Computed values

- TiCoGe (space group No. 189), [11-20] axis strained uniaxially by -3.6%: PET-OMat-S (machine-learned potential) volume 13.6 Å³ per atom
- Na2SiTeO6 (space group R3): vdW-DF3-opt1 volume 11.5 Å³ per atom
- CaCoF6 (space group No. 166): DFT-PBEsol (remark: doubtful) volume 11.2 Å³ per atom
- ordered Cd0.75Hg0.25Te (space group No. 160): r²SCAN0 volume 34.7 Å³ per atom
- In4NSb2As (space group Cm): DFT (r2SCAN) volume 27.6 Å³ per atom
- Sc3ZnAl2 (space group P4/mmm), +3% biaxial strain in the (110) plane: DFT (LDA) volume 18.7 Å³ per atom
- Sc3Ga3Al (space group No. 63): DFT (r2SCAN) volume 19.1 Å³ per atom
- Na2Cd3Cl8 (space group No. 12): r²SCAN+rVV10 volume 25.4 Å³ per atom
- AlGaSe5 (space group No. 82): DFT-PBEsol volume 23.8 Å³ per atom
- TlMoOI4 (space group C2): r²SCAN+U+rVV10 volume 32.2 Å³ per atom
- C16H13NO4 (space group No. 2): r²SCAN+rVV10 volume 9.1 Å³ per atom
- Cs2Na2OIBr (space group No. 107): DFT (r2SCAN) volume 32.8 Å³ per atom
- YAgOS (space group R-3m): MACE-MPA-0 (machine-learned potential) volume 17.8 Å³ per atom
- Li2NiF4 (space group No. 74): r²SCAN+U volume 10.1 Å³ per atom
- CuAgS (space group C2/m): r²SCAN+D3(BJ) volume 16.1 Å³ per atom [experimental value: CuAgS (Pmc21): volume 17.63 Å³/atom (120 K, diffraction)]
- YRh2P2 (space group No. 129), [001] axis strained uniaxially by -1%: DFT (r2SCAN) volume 15.8 Å³ per atom